DFT results

Within r2SCAN meta-GGA, orthorhombic Y<sub>2</sub>In<sub>5</sub>Sn (space group Pbam, No. 55) is found to have a calculated band gap with spin-orbit coupling of 0.00 eV.
Within r2SCAN meta-GGA, RbPtGe2 (space group Cmcm) is found to have an absorption of a small sphere in water (400 to 700 nm) of 22 μm²/μm³ and an absorption of a small sphere in water (700 to 1350 nm) of 6.2 μm²/μm³.
Holes in C4H5AgN4S2 (space group P-1) was studied in HSE06+SOC, where its Seebeck coefficient at 300 K (doping 1e+18 per cm³) equals 675 μV/K, its Seebeck coefficient at 300 K (doping 1e+19 per cm³) equals 477 μV/K, its Seebeck coefficient at 300 K (doping 1e+20 per cm³) equals 279 μV/K and its Seebeck coefficient at 300 K (doping 1e+21 per cm³) equals 86 μV/K.
Within r2SCAN meta-GGA, cubic Ba<sub>2</sub>ScRhO<sub>6</sub> (space group Fm-3m, No. 225) is found to have a mean spins with what they induce (Rh) of 1.99 μB.
monoclinic Y<sub>2</sub>ScZrN<sub>4</sub> (space group P2/m, No. 10) was studied in r2SCAN meta-GGA, where its elastic constant (C46) equals 1.8 GPa.
hexagonal FrNpTe<sub>2</sub> (space group P6<sub>3</sub>/mmc, No. 194) was studied in r²SCAN+rVV10, where its site moments (Np) equals 3.86 μB and its site moments (Te) equals -0.05 μB.
Within r²SCAN+rVV10, Sr3Au (space group Cmcm) is found to have a mean Bader charge (Sr) of 0.81 e and a mean Bader charge (Au) of -2.42 e.
Within r2SCAN meta-GGA, orthorhombic SrPdIn<sub>4</sub> (space group Cmcm, No. 63) is found to have a volume of 25 Å³/atom.
tetragonal ZnMoO<sub>4</sub> (space group I4<sub>1</sub>/a, No. 88) was studied in PET-MAD-S 1.6 (machine-learned potential), where its lowest optical phonon at the zone centre (negative if imaginary) equals -42.23 cm⁻¹.
Cr(110) on CaWO4(001) (scheelite structure) was studied in r²SCAN+rVV10 (remark: this method failed a lab check: a work of adhesion's change between two substrates), where its work of separation equals 1.54 J/m², its work of adhesion (at most twice the metal's surface energy) equals 1.54 J/m² and its contact angle equals 121 degrees.
Within DFT-LDA, orthorhombic Cd<sub>2</sub>Be<sub>2</sub>SSe<sub>3</sub> (space group Amm2, No. 38) (remark: doubtful: it includes the strain energy of another functional's geometry) is found to have a formation energy of -0.7 eV/atom.
Within r²SCAN+SOC, conduction electrons in hexagonal PbSe (space group P6<sub>3</sub>mc, No. 186) (remark: The undoped crystal's own electrons and holes change the coefficient by 10 μV/K or more up to 10¹⁹ per cm³ at 300 K, up to 10¹⁹ at 600 K and up to 10²⁰ at 900 K, and the second set's often at heavier doping and lower temperature too. Those values hang on the gap, and on giving electrons and holes the same relaxation time. r2SCAN usually makes a gap too narrow. HSE06 gives these bands a gap of 0.11 eV) is found to have a Seebeck coefficient at 600 K (doping 1e+18 per cm³) of -40 μV/K, a Seebeck coefficient at 600 K (doping 1e+19 per cm³) of -113 μV/K, a Seebeck coefficient at 600 K (doping 1e+20 per cm³) of -162 μV/K and a Seebeck coefficient at 600 K (doping 1e+21 per cm³) of -54 μV/K.
orthorhombic BaPb<sub>3</sub>Te<sub>4</sub> (space group Cmmm, No. 65) was studied in DFT (PBEsol), where its volume equals 36 Å³/atom.
Within r2SCAN meta-GGA, tetragonal La<sub>4</sub>Mg (space group I4/mmm, No. 139) is found to have a mean Bader charge (La) of 0.16 e and a mean Bader charge (Mg) of -0.65 e.
In experiments on RuGe (P213), the band gap is 0.15 eV (B20 cubic, ceramic, electrical resistivity). B20 RuGe was studied in HSE06 hybrid DFT, where its calculated band gap equals 0.6 eV.
a (110)-oriented tetragonal ordered MgSe<sub>0.5</sub>Te<sub>0.5</sub> surface (space group P4/mmm, No. 123) (thickness t = 14.3 Å) was studied in DFT-LDA (remark: doubtful: it includes the strain energy of another functional's geometry), where its surface energy equals 0.3 J/m2.
a (100)-oriented tetragonal In<sub>2</sub>GaP<sub>2</sub>As surface (space group I-4m2, No. 119) (thickness t = 4.1 Å) was studied in MVS, where its surface electron affinity equals 3.6 eV.
a (01-11)-oriented trigonal Mg<sub>2</sub>ZnSb<sub>2</sub> surface (space group P3m1, No. 156) (Sb termination above Zn, from the bulk band edges) was studied in HSE06 hybrid DFT, where its surface ionization energy equals 5.3 eV.
orthorhombic SrYMg<sub>4</sub>Pt<sub>2</sub> (space group Amm2, No. 38) (+2% strain applied along the [100] axis) was studied in MACE-MPA-0 (machine-learned potential), where its energy relative to the unstrained cell equals 1.362 meV/atom and its uniaxial stress, positive in tension equals 0.942 GPa.
trigonal Ag<sub>2</sub>FeAlO<sub>4</sub> (space group P-3m1, No. 164) was studied in HSE06 hybrid DFT, where its electronic permittivity equals 5.54, its refractive index equals 2.35, its birefringence equals 0.119, its reflectance below the gap equals 0.163 and its electronic polarisability equals 13.5 Å³ per formula unit.
a (10-1)-oriented monoclinic TaS<sub>4</sub> surface (space group C2/c, No. 15) (S termination above 2 S and S) was studied in r²SCAN+rVV10, where its outer atoms move out from slab middle (S) equals 0.07 Å.
Within r²SCAN+rVV10, monoclinic TaF<sub>5</sub> (space group C2/m, No. 12) is found to have a distance to the next valence band of 0.00 eV.
monoclinic Sn<sub>3</sub>S<sub>4</sub> (space group C2/m, No. 12) was studied in r²SCAN+rVV10, where its hole density of states mass equals 0.52 m_e, its effective density of valence states at 300 K equals 9.4e+18 per cm³ and its distance to the next valence band equals 0.64 eV.
Within r2SCAN meta-GGA, hexagonal Sc<sub>3</sub>NiRh<sub>2</sub>Ga<sub>3</sub> (space group P-62m, No. 189) is found to have a quadrupole coupling size (Ga) of 9.55 MHz and a highest NQR line (Ga) of 4.87 MHz.